First-principles data

r2SCAN+U run on Mo4O11 [#7] (remark: One structure of this formula that might lie lower, Mo4O11 (from the Materials Project, space group P2_1/c, with 60 atoms in its primitive cell), went uncalculated, so the energy above the hull may be too low) finished: ΔE_hull = 6 meV atom⁻¹
r²SCAN run on Na3Sc3TeS8 [#166] finished: ΔE_hull = 13 meV atom⁻¹, cohesion energy = 4.35 eV atom⁻¹, density ρ = 2.99 g/cm³, DFT+SOC formation energy = -1.598 eV atom⁻¹
r²SCAN run on Ca2PtO4 [#74] finished: ΔE_hull = 94 meV atom⁻¹, cohesion energy = 5.15 eV atom⁻¹, density ρ = 5.72 g/cm³, DFT+SOC formation energy = -2.134 eV atom⁻¹
r²SCAN run on KPtAtO6 [#149] finished: ΔE_hull = 77 meV atom⁻¹, density ρ = 6.06 g/cm³, DFT+SOC formation energy = -0.619 eV atom⁻¹
r2SCAN+rVV10 run on K2NdTmS4 [#10] (remark: 4f levels left out) finished: ΔE_hull = 11 meV atom⁻¹, density ρ = 4.14 g/cm³
r²SCAN run on KAgTiF6 [P312] finished: ΔE_hull = 31 meV atom⁻¹, cohesion energy = 4.56 eV atom⁻¹, density ρ = 3.31 g/cm³
r²SCAN run on YAM (Y4Al2O9) finished: ΔE_hull = 22 meV atom⁻¹, cohesion energy = 6.98 eV atom⁻¹, density ρ = 4.55 g/cm³; vs observed: density 4.497 g/cm³ (ceramic, 99.5% dense, spark plasma sintered at 1800 C, Archimedes)
r²SCAN run on AgSeF5 [#9] finished: ΔE_hull = 9 meV atom⁻¹, cohesion energy = 3.01 eV atom⁻¹, density ρ = 4.64 g/cm³
r2SCAN+U run on BiMnNbO5 [#2] finished: ΔE_hull = 48 meV atom⁻¹, density ρ = 5.94 g/cm³, DFT+SOC formation energy = -2.203 eV atom⁻¹
r²SCAN run on CdCm6Si2S14 [#143] finished: ΔE_hull = 0.0 meV atom⁻¹, cohesion energy = 5.01 eV atom⁻¹, density ρ = 6.90 g/cm³, total magnetic moment = 0.00 μB per formula unit, DFT+SOC formation energy = -1.753 eV atom⁻¹
r2SCAN+rVV10 run on TlLaSeS [#160] finished: ΔE_hull = 23 meV atom⁻¹, cohesion energy = 4.78 eV atom⁻¹, density ρ = 6.23 g/cm³, DFT+SOC formation energy = -1.653 eV atom⁻¹
r2SCAN+U run on Rb2KPuO5 [#71] finished: ΔE_hull = 6 meV atom⁻¹, density ρ = 5.14 g/cm³